{"formula": "VNi7Sb2As2", "sg": "No. 139", "xc": "r2SCAN meta-GGA", "N(E_F) including spin-orbit coupling [per eV per atom]": 0.57}
{"formula": "La3RhC4", "sg": "No. 12", "xc": "r2SCAN meta-GGA", "V/N [Å³ per atom]": 18}
{"formula": "MgZrSnO4", "sg": "No. 7", "xc": "r2SCAN+rVV10", "crystallographic density D_x [g/cc]": 5.16, "energy above the convex hull of competing phases [meV atom⁻¹]": 78, "cohesive energy (E_coh) [eV atom⁻¹]": 6.07}
{"formula": "VSb2Se4", "sg": "No. 12", "xc": "r2SCAN+rVV10", "bulk/shear modulus ratio": 2.35, "P-wave velocity V_P [km s⁻¹]": 2.78, "transverse sound velocity [km s⁻¹]": 1.45, "mean sound speed [km s⁻¹]": 1.62, "Debye temperature T_D [K]": 163, "minimum lattice thermal conductivity κ_min [W/m·K]": 0.36}
{"formula": "K2Li2TiSe4", "sg": "No. 121", "xc": "r2SCAN with spin–orbit coupling", "valence-band spin splitting [meV]": 3, "spin-splitting parameter α of the valence band [eV Å]": 0.08, "spin-orbit-induced spin splitting in the conduction band [meV]": 0.00}
{"formula": "Co6CuP4", "sg": "No. 187", "xc": "r2SCAN meta-GGA", "Co 3d PDOS per atom integrated over occupied states": 8.0, "band center ε_3d − E_F of occupied Co states [eV]": -2.37, "Cu 3d PDOS per atom integrated over occupied states": 9.7, "band center ε_3d − E_F of occupied Cu states [eV]": -3.25, "P 3p PDOS per atom integrated over occupied states": 3.7, "band center ε_3p − E_F of occupied P states [eV]": -5.71}
{"formula": "Nb3P", "sg": "No. 82", "xc": "r2SCAN meta-GGA", "phosphorus electric field gradient (V_zz) [×10²¹ V/m²]": 2.27, "phosphorus electric field gradient (EFG) asymmetry parameter": 0.37}
{"formula": "Y2MnC2", "sg": "No. 12", "xc": "r2SCAN meta-GGA", "modulus of elasticity in shear [GPa]": 67.9, "Young's modulus E [GPa]": 167, "negative ratio of transverse to axial strain": 0.23, "crystallographic density D_x [g/cc]": 5.21, "bulk modulus [GPa]": 101, "universal anisotropy index A^U": 0.33}
{"formula": "Ba2ZnSe2F2", "sg": "No. 115", "case": "at 300 K", "xc": "r2SCAN meta-GGA", "median free path ℓ of the phonons that carry heat [nm]": 15, "median v_g of heat-carrying phonons [km s⁻¹]": 1.8, "median heat-carrier lifetime [ps]": 8.8}
{"formula": "VPd3", "sg": "No. 221", "xc": "r2SCAN meta-GGA", "V/N [Å³ per atom]": 15, "observed": "VPd3 (I4/mmm): volume 14.34 Å³/atom (diffraction)"}
{"formula": "LiSb2Te4", "sg": "No. 166", "xc": "r2SCAN+D4", "B_0 [GPa]": 31}
{"formula": "scheelite-type YVO4", "sg": "I41/a", "case": "interstitial V", "xc": "r2SCAN with HSE06 band edges", "zero-phonon transition energy for electron capture by the q = +3 defect [eV]": 2.22, "Franck–Condon shift for electron capture at charge +3 [eV]": 0.57, "⟨ħω⟩ (e⁻ capture, initial q = +3) [meV]": 69, "Huang–Rhys factor S (lower bound, electron capture, q = +3)": 8.2, "configuration-coordinate crossing-point barrier for electron capture by the +3 charge state [eV]": 1.19, "luminescence band maximum for radiative capture of an electron by the defect with charge +3 [eV]": 1.65}
{"formula": "Bi2S2BrCl", "sg": "No. 25", "xc": "r2SCAN with spin–orbit coupling", "valence-band spin splitting [meV]": 42, "spin-orbit-induced spin splitting in the conduction band [meV]": 110}
{"formula": "LaRh6GeSb3", "sg": "P-6m2", "xc": "r2SCAN meta-GGA", "Sb 5p PDOS per atom integrated over occupied states": 3.2, "band center ε_5p − E_F of occupied Sb states [eV]": -4.44}
{"formula": "gallium vanadate", "sg": "No. 63", "xc": "HSE06 hybrid DFT", "theoretical E_g^dir [eV]": 4.84}
{"formula": "LiNdGeO4", "sg": "Pbcn", "xc": "r2SCAN meta-GGA", "effective hole mass parallel to a [mₑ]": 2.4, "hole effective mass along the c axis [mₑ]": 2.8, "hole eff. mass (b direction) [mₑ]": 25}
{"formula": "barium orthogermanate", "sg": "No. 11", "xc": "HSE06 hybrid DFT", "theoretical band gap [eV]": 5.6}
{"formula": "Ba2SrZn2P4", "sg": "No. 12", "xc": "r2SCAN meta-GGA", "r2SCAN gap without SOC [eV]": 0.08}
{"formula": "CsPbInF6", "sg": "No. 74", "xc": "r2SCAN meta-GGA", "energy spacing of the two uppermost valence bands [eV]": 0.62}
{"formula": "Ni3Zn2Sn2", "sg": "R3m", "xc": "r2SCAN meta-GGA", "interband ε_2 at 0.5 eV": 59, "interband ε_2 at 0.75 eV": 27, "interband ε_2 at 1 eV": 22, "interband ε_2 at 1.25 eV": 16, "interband ε_2 at 1.5 eV": 11, "interband ε_2 at 2 eV": 11}
{"formula": "Mg2VN3", "sg": "No. 36", "case": "point defect Li_Mg, in the growth that favours it most", "xc": "r2SCAN with HSE06 band edges", "remark": "further charges may be stable", "midgap formation energy [eV]": 1.44}
{"formula": "FeRh2IrO8", "sg": "No. 65", "xc": "r2SCAN+U", "density of electronic states at ε_F [per eV per atom]": 0.41}
{"formula": "cadmium hypophosphite", "sg": "No. 15", "xc": "r2SCAN+rVV10", "cadmium electric field gradient (V_zz) [×10²¹ V/m²]": -1.51, "cadmium electric field gradient (EFG) asymmetry parameter": 0.96, "phosphorus electric field gradient (V_zz) [×10²¹ V/m²]": 1.44, "phosphorus electric field gradient (EFG) asymmetry parameter": 0.91}
{"formula": "AgPbBr4", "sg": "No. 14", "xc": "r2SCAN+rVV10", "density of electronic states at ε_F [per eV per atom]": 0.72}
{"formula": "huntite (CaMg3(CO3)4)", "case": "at 600 K", "xc": "r2SCAN meta-GGA", "100 × F_cubic/F_harmonic at classical thermal displacements": 18}
{"formula": "MgTa2Pd9", "sg": "I4/mmm", "xc": "r2SCAN meta-GGA", "Re ε_r at 633 nm wavelength": 8.4, "imaginary permittivity ε″ at 633 nm": 30}
{"formula": "TaCo", "sg": "Pm-3m", "case": "-3% biaxial strain in the (001) plane, other dimensions held", "xc": "HSE06 hybrid DFT", "remark": "not the ground state", "near-Fermi-level density of states (DOS, window half-width ≈ 0.2 eV) [states/eV per atom]": 0.208, "spin polarization around the Fermi energy [%]": 25.51, "highest spin moment of any atom [Bohr magnetons]": 1.825}
{"formula": "HfSeTe", "sg": "No. 24", "xc": "r2SCAN meta-GGA", "V/N [Å³ per atom]": 38}
{"formula": "Bi2FeSbO8", "sg": "No. 65", "xc": "r2SCAN+U", "d ln μ/d ln V of the magnetic moment μ": 0.08, "bulk modulus [GPa]": 162}
{"formula": "Ba2Ti4O9F2", "sg": "C2/m", "case": "S on F's site", "xc": "r2SCAN with HSE06 band edges", "remark": "further charges may be stable", "(+1/+3) thermodynamic transition level above the valence band edge [eV]": 2.40, "(+1/+3) thermodynamic transition level below the conduction band edge [eV]": 1.71, "(-1/+1) thermodynamic transition level above the valence band edge [eV]": 2.63, "(-1/+1) thermodynamic transition level below the conduction band edge [eV]": 1.48}
{"formula": "Pd3Au", "sg": "No. 59", "xc": "r2SCAN meta-GGA", "theoretical fundamental gap including spin–orbit effects [eV]": 0.00}
{"formula": "NiSnF6", "sg": "No. 12", "xc": "r2SCAN+U", "mean Ni spin magnetic moment including the spin polarization it induces [Bohr magnetons]": 2}